Laboratory data

## Fe(PdSe)2 (Ibam, 20 atoms per cell, single crystal, 295 K, single-crystal X-ray diffraction)
Experimental results
volume of the unit cell: 320.1 Å³

## Rb2Cr5F17 (Cmcm, Z = 8, diffraction)
Experimental results
volume of the unit cell: 2785 Å³

## Ce3Bi4Pt3 (cubic Y3Sb4Au3 type, I-43d, 40 atoms per cell, XRD)
Experimental results
volume of the unit cell: 1015 Å³

## Be3N2 (β, P63/mmc, Z = 2)
Experimental results
volume of the unit cell: 67.77 Å³

## Ti (cph, P63/mmc, 2 atoms per cell)
Experimental results
volume of the unit cell: 35.27 Å³

## Co3Ta (Pm-3m, 4 atoms per cell, 295 K)
Experimental results
volume of the unit cell: 48.51 Å³

## AgH2C2S2N2Cl (P212121, Z = 4, 294 K, diffraction)
Experimental results
volume of the unit cell: 627.4 Å³

## SrRh2 (MgCu2 type, Fd-3m, Z = 8)
Experimental results
volume of the unit cell: 454.8 Å³

## Al4C3 (R-3m, hexagonal axes, Z = 3, X-ray diffraction)
Experimental results
volume of the unit cell: 239 Å³

## La3Te4 (cubic Th3P4 type, I-43d, Z = 4, 300 K, powder XRD Rietveld)
Experimental results
volume of the unit cell: 892 Å³

## Bi (R-3m, hexagonal axes, 6 atoms per cell, single crystal)
Experimental results
volume of the unit cell: 213.8 Å³

## LiMg2Tl (Fm-3m, 16 atoms per cell, diffraction)
Experimental results
volume of the unit cell: 319.6 Å³

## SrCuSi4O10 (P4/ncc, Z = 4, diffraction)
Experimental results
volume of the unit cell: 847 Å³

## PbS (galena, Fm-3m, 8 atoms per cell)
Experimental results
volume of the unit cell: 206.9 Å³

## NaNiF3 (Cmcm, 20 atoms per cell, single crystal, 293 K, single-crystal synchrotron X-ray diffraction)
Experimental results
volume of the unit cell: 225.2 Å³

## LuMo2Al4 (YbMo2Al4 type, I4/mmm, Z = 2)
Experimental results
volume of the unit cell: 238.1 Å³

## LiSiBO4 (I-4, Z = 2)
Experimental results
volume of the unit cell: 132.3 Å³

## Ni3N (hexagonal, P6322, Z = 2)
Experimental results
volume of the unit cell: 79.31 Å³

## K2Hg(CN)4 (spinel, Fd-3m, 88 atoms per cell)
Experimental results
volume of the unit cell: 2078 Å³

## SrTl (Pm-3m, 2 atoms per cell, diffraction)
Experimental results
volume of the unit cell: 65.55 Å³

## BaGd2ZnO5 (Pnma, 36 atoms per cell, diffraction)
Experimental results
volume of the unit cell: 516.3 Å³

## DyAsO4 (zircon, I41/amd, 24 atoms per cell)
Experimental results
volume of the unit cell: 315.9 Å³

## Sr3Fe2O5 (Immm, Z = 2, synchrotron powder X-ray diffraction)
Experimental results
volume of the unit cell: 290.9 Å³

## Al2Si2H4O9 (P1, Z = 1, 2 K, diffraction)
Experimental results
volume of the unit cell: 164.4 Å³

## SrTiO3 (Pm-3m, 5 atoms per cell)
Experimental results
volume of the unit cell: 59.59 Å³

## Nb2SbC (P63/mmc, 8 atoms per cell, powder, X-ray diffraction)
Experimental results
volume of the unit cell: 126.8 Å³

## NiBe (CsCl type, Pm-3m, Z = 1)
Experimental results
volume of the unit cell: 18.01 Å³

## TlC6OF5 (P-1, 26 atoms per cell, 213 K, diffraction)
Experimental results
volume of the unit cell: 348.8 Å³

## NaHF2 (R-3m, hexagonal axes, 12 atoms per cell, diffraction)
Experimental results
volume of the unit cell: 143.7 Å³

## CoGa2O4 (alloy, Fd-3m, Z = 8)
Experimental results
volume of the unit cell: 577.6 Å³

## CsFe2Se3 (Cmcm, 24 atoms per cell, single crystal, single-crystal diffraction)
Experimental results
volume of the unit cell: 659.9 Å³

## RbCl (rock salt, Fm-3m, 8 atoms per cell, 298 K)
Experimental results
volume of the unit cell: 279.7 Å³